When tetragonal NbGeAs (P4/nmm, #129) is calculated with r2SCAN meta-GGA, the phonon-limited resistivity at 300 K along the best direction in r2SCAN is 56.46 μΩ cm. When tetragonal Pd5HgAs (P4/mmm, #123) is calculated with r2SCAN meta-GGA, the phonon-limited resistivity at 300 K along the best direction in r2SCAN is 9.12 μΩ cm. We ran r2SCAN meta-GGA on CsCl-type LaTl (Pm-3m) and found that its phonon-limited resistivity at 300 K along the best direction in r2SCAN is 55.54 μΩ cm. When trigonal KBaCu2Sb2 (P-3m1, #164) is calculated with r2SCAN meta-GGA, the phonon-limited resistivity at 300 K along the best direction in r2SCAN is 13.74 μΩ cm, the ratio of the highest to the lowest resistivity by direction in r2SCAN is 1579.14, the phonon-limited resistivity at 77 K by Ziman's formula in r2SCAN is 3.68 μΩ cm, the rise of the phonon-limited resistivity with temperature at 300 K in r2SCAN is 0.354 % per K, the Drude lifetime of the electrons at 300 K in r2SCAN is 22.0 fs and the plasma energy in r2SCAN is 3.28 eV. We ran r2SCAN meta-GGA on hexagonal V2GaC (P6_3/mmc, #194) and found that its phonon-limited resistivity at 300 K along the best direction in r2SCAN is 17.49 μΩ cm, its ratio of the highest to the lowest resistivity by direction in r2SCAN is 2.44, its phonon-limited resistivity at 77 K by Ziman's formula in r2SCAN is 1.72 μΩ cm, its rise of the phonon-limited resistivity with temperature at 300 K in r2SCAN is 0.44 % per K, its Drude lifetime of the electrons at 300 K in r2SCAN is 14.1 fs and its plasma energy in r2SCAN is 4.00 eV. We ran r2SCAN meta-GGA on HfCuAl2 (P4/mmm) and found that its phonon-limited resistivity at 300 K along the best direction in r2SCAN is 9.93 μΩ cm, its ratio of the highest to the lowest resistivity by direction in r2SCAN is 1.28, its phonon-limited resistivity at 77 K by Ziman's formula in r2SCAN is 1.81 μΩ cm, its rise of the phonon-limited resistivity with temperature at 300 K in r2SCAN is 0.368 % per K, its Drude lifetime of the electrons at 300 K in r2SCAN is 15.6 fs and its plasma energy in r2SCAN is 5.20 eV. When BaNi2P2 (I4/mmm) is calculated with r2SCAN meta-GGA, the phonon-limited resistivity at 300 K along the best direction in r2SCAN is 26.00 μΩ cm, the ratio of the highest to the lowest resistivity by direction in r2SCAN is 2.93, the phonon-limited resistivity at 77 K by Ziman's formula in r2SCAN is 5.50 μΩ cm, the rise of the phonon-limited resistivity with temperature at 300 K in r2SCAN is 0.365 % per K, the Drude lifetime of the electrons at 300 K in r2SCAN is 5.9 fs and the plasma energy in r2SCAN is 4.97 eV. We ran r2SCAN meta-GGA on Zr2CS MAX phase and found that its phonon-limited resistivity at 300 K along the best direction in r2SCAN is 13.42 μΩ cm, its ratio of the highest to the lowest resistivity by direction in r2SCAN is 2.02, its phonon-limited resistivity at 77 K by Ziman's formula in r2SCAN is 1.32 μΩ cm, its rise of the phonon-limited resistivity with temperature at 300 K in r2SCAN is 0.435 % per K, its Drude lifetime of the electrons at 300 K in r2SCAN is 28.5 fs and its plasma energy in r2SCAN is 3.26 eV. When tetragonal BaAgSn3 (I4mm, #107) is calculated with r2SCAN meta-GGA, the phonon-limited resistivity at 300 K along the best direction in r2SCAN is 14.77 μΩ cm, the ratio of the highest to the lowest resistivity by direction in r2SCAN is 7.07, the phonon-limited resistivity at 77 K by Ziman's formula in r2SCAN is 4.52 μΩ cm, the rise of the phonon-limited resistivity with temperature at 300 K in r2SCAN is 0.342 % per K, the Drude lifetime of the electrons at 300 K in r2SCAN is 11.2 fs and the plasma energy in r2SCAN is 4.59 eV. We ran r2SCAN meta-GGA on hexagonal CaZn5 (P6/mmm, #191) and found that its phonon-limited resistivity at 300 K along the best direction in r2SCAN is 9.42 μΩ cm, its ratio of the highest to the lowest resistivity by direction in r2SCAN is 1.52, its phonon-limited resistivity at 77 K by Ziman's formula is 2.24 μΩ cm, its rise of the phonon-limited resistivity with temperature at 300 K in r2SCAN is 0.35 % per K, its Drude lifetime of the electrons at 300 K in r2SCAN is 10.1 fs and its plasma energy in r2SCAN is 6.30 eV. When hexagonal Ti2InB2 (P-6m2, #187) is calculated with r2SCAN meta-GGA, the phonon-limited resistivity at 300 K along the best direction in r2SCAN is 11.05 μΩ cm, the ratio of the highest to the lowest resistivity by direction in r2SCAN is 2.88, the phonon-limited resistivity at 77 K by Ziman's formula in r2SCAN is 1.29 μΩ cm, the rise of the phonon-limited resistivity with temperature at 300 K in r2SCAN is 0.42 % per K, the Drude lifetime of the electrons at 300 K in r2SCAN is 25.3 fs and the plasma energy in r2SCAN is 3.70 eV. We ran r2SCAN meta-GGA on cubic RhPtBe2 (Fm-3m, #225) and found that its phonon-limited resistivity at 300 K along the best direction in r2SCAN is 2.75 μΩ cm. We ran r2SCAN meta-GGA on Ti2SnB2 (P-6m2) and found that its phonon-limited resistivity at 300 K along the best direction in r2SCAN is 9.05 μΩ cm, its ratio of the highest to the lowest resistivity by direction in r2SCAN is 1.42, its phonon-limited resistivity at 77 K by Ziman's formula in r2SCAN is 0.82 μΩ cm, its rise of the phonon-limited resistivity with temperature at 300 K in r2SCAN is 0.437 % per K, its Drude lifetime of the electrons at 300 K in r2SCAN is 24.4 fs and its plasma energy in r2SCAN is 4.47 eV. Measurements on ZrN (Fm-3m) find a plasma energy of 7.66 eV (film, 295 K, Drude-Lorentz fit to published optical spectra). We ran r2SCAN meta-GGA on rock-salt ZrN (Fm-3m) and found that its phonon-limited resistivity at 300 K along the best direction in r2SCAN is 14.45 μΩ cm, its ratio of the highest to the lowest resistivity by direction in r2SCAN is 1, its phonon-limited resistivity at 77 K by Ziman's formula is 1.39 μΩ cm, its rise of the phonon-limited resistivity with temperature at 300 K in r2SCAN is 0.42 % per K, its Drude lifetime of the electrons at 300 K in r2SCAN is 4.3 fs and its plasma energy in r2SCAN is 8.90 eV. We ran r2SCAN meta-GGA on hexagonal Ba2Al2I (P6_3/mmc, #194) and found that its phonon-limited resistivity at 300 K along the best direction in r2SCAN is 73.60 μΩ cm. When cubic Y3MgN (Pm-3m, #221) is calculated with r2SCAN meta-GGA, the phonon-limited resistivity at 300 K along the best direction in r2SCAN is 142.64 μΩ cm, the ratio of the highest to the lowest resistivity by direction in r2SCAN is 1, the phonon-limited resistivity at 77 K by Ziman's formula in r2SCAN is 28.32 μΩ cm, the rise of the phonon-limited resistivity with temperature at 300 K in r2SCAN is 0.35 % per K, the Drude lifetime of the electrons at 300 K in r2SCAN is 11.5 fs and the plasma energy in r2SCAN is 1.73 eV.